Ta5Ru (C2/m) | r²SCAN | enthalpy of formation -0.23 eV per atom
hexagonal AuN2Ti4Zn (P-6m2) | r²SCAN | real relative permittivity (n² − k²) at 633 nm -0.35 | Im(ε) at 633 nm 18
triclinic Br5KMn (P-1) | HSE06 | theoretical smallest direct band-gap energy E_g,dir 1.36 eV
monoclinic In3RbS5 (P2/m) | r2SCAN+rVV10 | electron DOS mass m_de 0.63 m_e | N_c at room temperature 1.3e+19 per cm³ | energy distance from the lowest conduction band to the next 0.61 eV | effective mass (holes) 2.4 m_e | hole density-of-states effective mass 4.9 m_e | N_v at room temperature 2.7e+20 per cm³
V4Tc3Ni (Im-3m) | r²SCAN | V/N 13.3 Å^3/atom
Rb2CeYS4 (P2/m) | HSE06 | theoretical band gap E_g 2.87 eV
hexagonal ordered Cu3Ga0.5Al0.5 (P-6m2) | r²SCAN | elastic stiffness constant C11 217 GPa | elastic stiffness constant C12 136 GPa | elastic stiffness constant C13 93.4 GPa | elastic stiffness constant C33 273 GPa | elastic stiffness constant C44 53.7 GPa
orthorhombic Ag2PS3 (silver hexathiohypodiphosphate) (P212121) | r²SCAN | V/N 20.6 Å^3/atom; vs measured: volume = 20.21 Å³/atom (diffraction)
tetragonal AsPd6 (P4/mmm) | r²SCAN | electric field gradient (EFG) V_zz at arsenic nuclei 1.26 ×10²¹ V/m² | As quadrupolar asymmetry parameter η_Q 0.00 | abs(C_Q) for As 9.45 MHz | highest As NQR frequency 4.73 MHz
α-Hf(HPO4)2·H2O | r2SCAN+rVV10 | theoretical smallest direct band-gap energy E_g,dir 6.39 eV | theoretical E_gap with SO coupling 6.29 eV
monoclinic O5PRu (C2/c), temperature: 600 K | r²SCAN | median mean free path Λ of thermal energy carriers 10 nm | median group velocity v_g of the heat carriers 3.6 km s⁻¹ | median heat-carrier lifetime 2.3 ps
trigonal AsCdCl6K (P312) | HSE06 | theoretical band gap E_g 4.40 eV
rhombohedral Er3K4O8Sc (R-3m), scandium-site vacancy | r2SCAN with HSE06 band edges (remark: 4f levels left out) | (2-/3-) defect level above the top of the valence band 2.10 eV | (2-/3-) defect level below the bottom of the conduction band 3.40 eV
triclinic Al2K3Mn5O16Ti (P1) | r2SCAN+rVV10 | ρ_calc 3.47 g cm⁻³ | energy relative to competing phases 36 meV per atom | cohesive energy 5.37 eV per atom
tetragonal Ag2AlBS4 (I-4), +1.5% biaxial strain parallel to (001) | HSE06 | theoretical E_g (direct) 3.372 eV
hexagonal AsAuSr (P63/mmc), lattice parameters set to SrAuP values | vdW-DF3-opt2 | C44 35.55 GPa | Hill-averaged Poisson ratio 0.289 | polycrystalline P-wave velocity 4.060 km s⁻¹ | speed of sound (shear waves, polycrystal) 2.210 km s⁻¹ | Debye temperature derived from elastic moduli 258.5 K